Calculated properties

Q: What does HSE06 give for monoclinic Mo₂Te₃Se (Pm, no. 6)?
A: The theoretical band gap is 0.00 eV.

Q: What does r2SCAN give for a (1 0 1) slab of tetragonal SrNi₂Ge₂ (I4/mmm, no. 139) (terminated by Ge over Ni)?
A: The work function is 4.34 eV.

Q: What does HSE06 give for tetragonal Li₂BaTiSe₄ (I4̄2m, no. 121)?
A: The theoretical least direct gap is 2.52 eV and the theoretical band gap with spin-orbit coupling is 2.50 eV.

Task: estimate the r²SCAN+rVV10 result for tetragonal BaTiO₃(110) on a cubic SrCl₂(110) substrate.
Answer: work of separation 0.83 J/m², shortest distance across 2.26 Å and interface dipole 1.27 eV

Task: estimate the r2SCAN result for Fe2Rh9Ir (P4/mmm).
Answer: states at Fermi level with spin-orbit coupling 0.98 per eV per atom and cohesive energy with spin-orbit coupling 5.31 eV/atom

Task: estimate the r²SCAN+rVV10 result for C10H8Cl2Cu2N2 (P21/c).
Answer: shear modulus 5.9 GPa, Young's modulus 16.1 GPa, Poisson ratio 0.36, density 2.27 g/cm³, hydrostatic bulk modulus 18.8 GPa and universal anisotropy index 3.3

Q: What does r2SCAN give for Hg4MgS4Se (R3m)?
A: The lowest optical phonon at the zone centre (negative if imaginary) is 18.19 cm⁻¹.

As measured, Mg3Al2Si3O12 (Ia-3d) has a band gap of 8.7 eV (pyrope, 300 K, normal-incidence specular reflectance).
Q: What does HSEsol give for pyrope (Mg₃Al₂Si₃O₁₂)?
A: The theoretical band gap is 7.14 eV.

Q: What does HLE16 give for trigonal Ba₄B₂O₆BrCl (P3m1, no. 156)?
A: The mean electronic relative permittivity is 2.684, the long-wavelength refractive index (mean over directions) is 1.638 and the birefringence (extraordinary less ordinary index) is -0.061.

Q: What does r²SCAN+rVV10 give for monoclinic C₃H₇ClOSn (P2₁/c, no. 14)?
A: The field gradient Vzz (Cl) is 9.07 ×10²¹ V/m², the field gradient's asymmetry (Cl) is 0.36, the quadrupole coupling size (Cl) is 17.9 MHz and the highest NQR line (Cl) is 9.15 MHz.

Task: estimate the optB88-vdW result for a neutral N vacancy in SrLa2InN (P4/mmm) (30-atom cell, from the pure elements) (remark: doubtful: it includes the strain energy of another functional's geometry).
Answer: formation energy 4.08 eV

Q: What does G0W0's levels and their symmetry (from r²SCAN, with HSE06's spin-orbit coupling) give for SbAs (C2/m) (start: r²SCAN)?
A: The margin of the class by G0W0 is 0.28 eV and the inversion energy by G0W0 (negative if inverted) is -0.28 eV.

Q: What does r2SCAN give for Nb5V2Mo5 (C2/m)?
A: The states at the Fermi level is 0.72 per eV per atom.

Q: What does GFN1-xTB (tight binding) give for tetragonal Be₄CdTe₅ (I4̄m2, no. 119) (-1.6% uniaxial strain along [001]) (remark: without LO-TO splitting)?
A: The highest zone-center phonon is 639 cm-1.

Task: estimate the r²SCAN with HSE06 band edges result for O on F's site in SrTaF7 (P21/m) (site 4f at 0.19 0.08 0.64, in the growth that favours it most).
Answer: formation energy with Fermi level at valence band top (charge +2) -1.31 eV, formation energy with Fermi level at valence band top (charge +1) 0.31 eV, formation energy with Fermi level at valence band top (charge 0) 1.93 eV and formation energy with Fermi level at valence band top (charge -1) 5.67 eV

Q: What does r²SCAN+U give for triclinic ferric vanadate (P1̄, no. 2)?
A: The magnetic moment is 0.00 μB/atom.

Q: What does r²SCAN+U shifted to the HSE06 gap give for tetragonal Na₂WF₆ (P4₂/mnm, no. 136)?
A: The theoretical onset above band gap is 3.95 eV, the onset of direct absorption at 10 per μm is 6.27 eV, the direct absorption at 589 nm is 0.00 per μm and the efficiency of an ideal solar cell 0.5 μm thick by direct absorption is 0.5 %.

Task: estimate the AM05 result for orthorhombic Ru₂AgCu₃ (Amm2, no. 38) (+3% uniaxial strain along [001], other dimensions held).
Answer: density of states within about 0.2 eV of the Fermi level 1.161 states/eV per atom, energy relative to the unstrained cell 8.909 meV/atom and uniaxial stress, positive in tension 6.740 GPa

Q: What does r2SCAN give for Sr2Pd3AgAl4 (P-4m2)?
A: The mean Bader basin volume (Sr) is 18.6 Å³, the mean Bader basin volume (Pd) is 31.6 Å³, the mean Bader basin volume (Ag) is 26.1 Å³ and the mean Bader basin volume (Al) is 11.8 Å³.

Q: What does r2SCAN give for LaCoNi2 (R-3m)?
A: The quadrupole coupling size (Co) is 38.5 MHz, the highest NQR line (Co) is 8.26 MHz, the field gradient Vzz (Ni) is 4.39 ×10²¹ V/m², the field gradient's asymmetry (Ni) is 0.00, the quadrupole coupling size (Ni) is 17.2 MHz and the highest NQR line (Ni) is 8.59 MHz.

Task: estimate the r2SCAN result for tetragonal Ba₂Au₃InGe₄ (P4̄m2, no. 115).
Answer: shear modulus 28.1 GPa, Young's modulus 74.4 GPa, Poisson ratio 0.32, density 9.03 g/cm³, hydrostatic bulk modulus 69.9 GPa and universal anisotropy index 0.04

Task: estimate the r2SCAN result for monoclinic Y₁₁Ta₅O₂₈ (Pm, no. 6).
Answer: elastic constant (C11) 264 GPa, elastic constant (C12) 125 GPa, elastic constant (C13) 101 GPa, elastic constant (C22) 315 GPa, elastic constant (C23) 115 GPa and elastic constant (C33) 321 GPa

Task: estimate the r²SCAN+rVV10 result for orthorhombic V₄TeSe (Imma, no. 74).
Answer: formation energy -0.36 eV/atom

Q: What does r2SCAN give for a (1 1 0) slab of tetragonal Ta₂Co₂AlSb (I4̄2d, no. 122) (terminated by Ta₂Co₂AlSb over Ta₂Co₂AlSb)?
A: The work function is 4.34 eV.

Q: What does r2SCAN give for a (1 0 4) slab of ThCr2Si2-type LaPd₂As₂?
A: The surface energy is 0.78 J/m2.

Q: What does r2SCAN give for orthorhombic YHfPt (Pnma, no. 62)?
A: The interband ε2 (0.5 eV) is 51, the interband ε2 (0.75 eV) is 29, the interband ε2 (1 eV) is 24, the interband ε2 (1.25 eV) is 19, the interband ε2 (1.5 eV) is 19 and the interband ε2 (2 eV) is 17.

Q: What does r²SCAN+DMFT at 600 K with a fixed double counting, paramagnetic give for HfNbFe4 (F-43m) (double counting: fixed, bands: r2scan, kelvin: 600)?
A: The paramagnet's gap by DMFT is 0.0 eV, the paramagnet's largest lasting local moment along one axis by DMFT is 0.71 μB and the largest instantaneous local moment along one axis by DMFT is 1.94 μB.

Task: estimate the r²SCAN+SOC result for electron carriers in tetragonal Cu₂MgSnTe₄ (I4̄, no. 82) (remark: The undoped crystal's own electrons and holes change the coefficient by 10 μV/K or more up to 10¹⁹ per cm³ at 300 K, up to 10¹⁹ at 600 K and up to 10²⁰ at 900 K, and the second set's often at heavier doping and lower temperature too. Those values hang on the gap, and on giving electrons and holes the same relaxation time. r2SCAN usually makes a gap too narrow. HSE06 gives these bands a gap of 0.54 eV).
Answer: highest power factor over relaxation time (300 K) 4.6 ×10¹⁰ W/(m K² s), highest power factor over relaxation time (600 K) 15 ×10¹⁰ W/(m K² s) and highest power factor over relaxation time (900 K) 26 ×10¹⁰ W/(m K² s)

Task: estimate the r²SCAN+U and HSE06 result for low-temperature 2H-barium manganite.
Answer: largest harvesting figure 0.25 GPa

Q: What does HSE06 give for the Ba(Si) defect in a-Si₃N₄ (mean over sites) (remark: this method missed its lab check in oxides; a learned potential made the glass; only 2 of 6 sites gave a value)?
A: The vertical level above valence band (charge -2 to -1) is 0.86 eV and the vertical level below conduction band (charge -2 to -1) is 3.48 eV.

Q: What does r2SCAN give for monoclinic CaReO₄Cl (C2/m, no. 12)?
A: The mean Bader charge (Ca) is 1.66 e, the mean Bader charge (Re) is 2.99 e, the mean Bader charge (O) is -0.96 e and the mean Bader charge (Cl) is -0.79 e.

Experimentally, CaSnO3 (Pm-3m) has a volume of 10.97 Å³/atom (diffraction).
Task: estimate the r²SCAN, at 300 K with vibrations result for orthorhombic calcium tin oxide (Cmcm, no. 63).
Answer: volume at 300 K with vibrations by r2SCAN 12.33 Å³ per atom